Values from experiment

Task: give the experimental result for UB2Ir3 (P6/mmm, 6 atoms per cell, diffraction).
Answer: cell volume 79.41 Å³

Q: What cell volume has been measured for PrMn2O5 (Pbam, Z = 4, diffraction)?
A: 372.6 Å³.

Q: What cell volume has been measured for NaCd4As3 (R-3m, hexagonal axes, Z = 3, 200 K, diffraction)?
A: 578.8 Å³.

Q: What cell volume has been measured for Ta3Sb (A15, Pm-3n, Z = 2)?
A: 145.5 Å³.

Task: give the experimental result for CdAl2S4 (thiogallate, I-4, 14 atoms per cell).
Answer: cell volume 319.5 Å³

Task: give the experimental result for NaCaB5H16O17 (P-1, 80 atoms per cell, diffraction).
Answer: cell volume 688.4 Å³

Q: What cell volume has been measured for Na6Mg2C4SO16 (Fd-3, 232 atoms per cell, 298 K, diffraction)?
A: 2688 Å³.

Q: What cell volume has been measured for LuPdSb (F-43m, Z = 4, polycrystal, powder X-ray diffraction)?
A: 268.6 Å³.